Computed values

GaAlSTeSe (P1), 36% unlike-species pairs, P1 ordering / HSE06 / calculated band-gap energy 3.00 eV
RuZnSb6 (C2/m), 99Ru Mössbauer spectrum / r2SCAN+rVV10 / ruthenium isomer shift referenced to metallic ruthenium -0.47 mm/s / electric quadrupole interaction parameter eQV_zz for ruthenium 0.18 mm/s / Ru-site V_zz 2.28 ×10²¹ V/m² / ruthenium electric field gradient (EFG) asymmetry parameter 0.39
vanadium digermanide (I4/mmm) / r2SCAN / bulk elastic modulus 145 GPa
Ag7RhF12 (R-3) / HSE06 / calculated E_g (one spin channel) 2.96 eV
FeAsS (P21/c) / r2SCAN + spin-orbit coupling (remark: The undoped crystal's own electrons and holes change the coefficient by 10 μV/K or more up to 10¹⁸ per cm³ at 600 K and up to 10²⁰ at 900 K, and the second set's often at heavier doping and lower temperature too. Those values, of which some even have their sign reversed, hang on the gap, and on giving electrons and holes the same relaxation time. r2SCAN usually makes a gap too narrow) / Seebeck coefficient α (undoped, direction of maximum σ, T = 600 K) 211 uV/K / Seebeck coefficient α (undoped, direction of maximum σ, T = 900 K) -186 uV/K / intrinsic Seebeck coefficient along the second most conductive axis at 600 K -100 uV/K / intrinsic Seebeck coefficient along the second most conductive axis at 900 K 89 uV/K / intrinsic S at T = 600 K along the principal axis with the smallest σ -396 uV/K / intrinsic S at T = 900 K along the principal axis with the smallest σ -309 uV/K
PbGe3Si14C2 (Pm) / HSE12s / calculated band-gap energy 0.23 eV
BaPbSe3 (C2/m) / r2SCAN-L / ΔE_f -1.02 eV per atom
La2Co3Ru (Cm) / r2SCAN / ruthenium 4d occupation number per atom 7.4 / ruthenium 4d band centre (filled states only, Fermi level at zero) -2.30 eV
Ba3Tm4O9 (R32) / r2SCAN / B/G 2.03 / longitudinal sound velocity v_L 5.00 km s⁻¹ / shear sound velocity 2.72 km s⁻¹ / average sound velocity 3.04 km s⁻¹ / θ_Debye 357 K / lower limit of lattice thermal conductivity 0.90 W m-1 K-1
monoclinic zirconia (P21/c), Co replacing Zr (Co_Zr) / r2SCAN with HSE06 band edges / acceptor level (0/-1) above E_v 1.42 eV / acceptor level (0/-1) below E_c 3.79 eV / double acceptor level (-1/-2) above E_v 2.40 eV / double acceptor level (-1/-2) below E_c 2.80 eV / triple acceptor level (-2/-3) above E_v 5.13 eV / triple acceptor level (-2/-3) below E_c 0.08 eV
Ag5Al2F12 (C2/m) / r2SCAN / hole effective mass along the a axis 8.0 mₑ / hole effective mass along b 16 mₑ
Ni3Zn2Ga2 (R-3m) / r2SCAN / absolute value of eQV_zz/h at the gallium nucleus 31.6 MHz / highest Ga NQR frequency 15.8 MHz
TiWC2 (R3m) / PBEsol / net magnetization 0.00 Bohr magnetons per atom
Pt2Cu (I4/mmm) / MACE-MPA-0 (machine-learned potential) / lowest q = 0 optical phonon frequency ν_opt (minus sign if imaginary) 86.74 cm^-1
LaMnN3 (C2/m) / r2SCAN shifted to the HSE06 gap / calculated blueshift of the absorption onset from the bandgap 0.43 eV / optical absorption edge at 10 μm⁻¹ (direct transitions only) 2.62 eV / direct absorption coefficient at 589 nm 0.00 per μm / maximum theoretical PV efficiency for a 0.5-micrometer-thick absorber (direct absorption only) 12.7 %
K2AgAs (Cmcm) / SevenNet-0 (machine-learned potential) / average volume per atom 31.4 Å³ per atom [experimental value: K2AgAs (C2221): volume = 29.86 Å³/atom (diffraction)]